Simulation summary

r2SCAN+rVV10 predicts that monoclinic ZnSnSbAs (space group Cc) (at T = 300 K) has a third-order force as a percentage of the second-order force for classical thermal displacements of 18, a four-phonon percentage of the total scattering rate of heat-carrying phonons of 10 and a tunnelling contribution as a percentage of thermal conductivity of 1.

r2SCAN gives triclinic Ba<sub>2</sub>V<sub>2</sub>O<sub>7</sub> (space group P-1) a VB1–VB2 splitting of 0.00 eV.

r2SCAN predicts that La4YAu5 (space group P4/mmm) has a shear modulus of 21.3 GPa, a Young's modulus E of 58.3 GPa, a Poisson ratio of 0.37, a theoretical density of 10.4 g/cm3, a modulus of hydrostatic compression of 75.4 GPa and a universal anisotropy index A^U of 0.03.

r2SCAN gives hexagonal TaMoN<sub>2</sub> (space group P-6) an electrical resistivity at 300 K of 77.9 micro-ohm cm.

r2SCAN+U gives NaAgCrCl6 (space group C2) a m<sub>e</sub>* of 16.00 m_e.

EAM (force field) predicts that Zr2Co2Ag (space group Immm) (+1.5% biaxial strain in the (001) plane) (remark: doubtful: it relaxed to a cell whose proportions differ from the given one's by over 8%) has a lowest optical-branch frequency at the BZ center (negative for an imaginary mode) of -29.06 cm⁻¹.

r2SCAN predicts that trigonal Ba<sub>2</sub>Au<sub>6</sub>Ga (space group P-3m1) has an interband contribution to ε<sub>2</sub> at 3 eV of 6.9 and an interband contribution to ε<sub>2</sub> at 5 eV of 6.4.

r2SCAN gives monoclinic YScIr (space group C2/m) a L* value of 72, a colour parameter a* of 13, a CIELAB b* of 5 and a colour coordinate C* (CIELAB) of 14.

r2SCAN+rVV10 predicts that orthorhombic RbDyZnTe<sub>3</sub> (space group Cmcm) (remark: 4f levels left out) has a distance to the convex hull of 0.0 meV/atom, a theoretical density of 5.73 g/cm3 and a formation energy per atom including spin-orbit coupling of -1.269 eV atom⁻¹.

In experiments on AgGaSeS (alloy, I-42d), the band gap is 2.33 eV (nanostructure, UV-vis absorption edge extrapolation). HSE06 gives monoclinic AgGaSeS (space group Cc) a calculated smallest direct band-gap energy E<sub>g</sub>,dir of 1.80 eV and a calculated E<sub>gap</sub> with SO coupling of 1.78 eV.

r2SCAN predicts that tetragonal SrPdCuP<sub>2</sub> (space group I-4m2) has an interband contribution to ε<sub>2</sub> at 0.5 eV of 9.6, an interband contribution to ε<sub>2</sub> at 0.75 eV of 7.8, an interband contribution to ε<sub>2</sub> at 1 eV of 4.9, an interband contribution to ε<sub>2</sub> at 1.25 eV of 5.9, an interband contribution to ε<sub>2</sub> at 1.5 eV of 14 and an interband contribution to ε<sub>2</sub> at 2 eV of 14.

r2SCAN gives trigonal Ba<sub>2</sub>Ag<sub>6</sub>In (space group P-3m1) a theoretical density of 7.661 g/cm3, a mean nearest-neighbor separation of 2.986 angstrom, an a-axis length of 6.408 angstrom, a c lattice constant of 6.320 angstrom and an average nearest-neighbor distance around Ba (CN = 18) of 3.667 angstrom.

r2SCAN gives KSO3Cl (space group P-3m1) a calculated smallest direct band-gap energy E<sub>g</sub>,dir of 4.76 eV.

r2SCAN+rVV10 gives a film of trigonal La<sub>2</sub>O<sub>2</sub>S(0001) on trigonal CaMg<sub>2</sub>N<sub>2</sub>(0001) a work of interfacial separation of 0.651 J m⁻², a shortest film–substrate distance of 2.14 angstrom and an interface dipole Δ of -0.288 eV.

r2SCAN predicts that tetragonal MgNi<sub>4</sub>Al<sub>8</sub> (space group I4/mmm) has a width of the hyperbolic region of 0.00 eV and a ⟨ε<sub>2</sub>^inter⟩ (800–2500 nm) of 47.

AM05 gives MnAu2Ga (space group Fm-3m) (remark: doubtful: it includes the strain energy of another functional's geometry) a formation energy per atom of -0.06 eV atom⁻¹.

r2SCAN gives C15 LaMg<sub>2</sub> (space group Fd-3m) an unscreened free-carrier plasma energy ħω_p of 3.41 eV, an energy of the lowest-lying plasmon of 4.43 eV, a width of the transparency window above the plasmon of 0.00 eV, a plasmonic figure of merit −ε′/ε″ at 633 nm of 0.79, a percentage of solar radiation absorbed by an opaque slab of 32 % and a T<sub>vis</sub> of a 10 nm film of 31 %.

PBEsol gives TaVPt2Al2 (space group P-4m2) a highest Gamma-point phonon wavenumber of the calculated cell of 340.5 cm⁻¹ and an energy of mixing ΔE<sub>mix</sub> (reference states: TaPtAl and VPtAl, both in space group F-43m) of 13.78 meV/atom.

r2SCAN+rVV10 gives a film of fcc Rh(100) on α-B<sub>6</sub>O(01-12), lattice match 2 a shortest film–substrate distance of 2.06 angstrom and an interface dipole Δ of 0.0231 eV.

rev-vdW-DF2 predicts that monoclinic Ga<sub>2</sub>Se<sub>5</sub> (space group C2/m) has a net magnetization of 0.00 Bohr magnetons per atom.

BLYP predicts that orthorhombic Ba<sub>2</sub>In<sub>2</sub>Se<sub>5</sub> (space group Pbca) has a formation energy per atom of -1.32 eV atom⁻¹.

HSE06 predicts that monoclinic C<sub>12</sub>H<sub>6</sub>Br<sub>2</sub>Cu<sub>2</sub>FeN<sub>8</sub> (space group C2/c) has a calculated smallest direct band-gap energy E<sub>g</sub>,dir of 2.41 eV and a calculated E<sub>gap</sub> with SO coupling of 2.32 eV.

HSE06 + spin-orbit coupling gives holes in Sr3In2O6 (space group I4/mmm) a thermoelectric power at 300 K and a carrier density of 1e+18 cm⁻³ of 550 uV/K, a thermoelectric power at 300 K and a carrier density of 1e+19 cm⁻³ of 353 uV/K, a thermoelectric power at 300 K and a carrier density of 1e+20 cm⁻³ of 167 uV/K and a thermoelectric power at 300 K and a carrier density of 1e+21 cm⁻³ of 36 uV/K.

r2SCANh gives beta-TaON (space group P21/c) an ε<sub>∞</sub> of 7.36, a lowest zone-centre optical mode frequency of 132 cm⁻¹ and a highest Γ-point phonon frequency including LO–TO splitting of 860 cm⁻¹.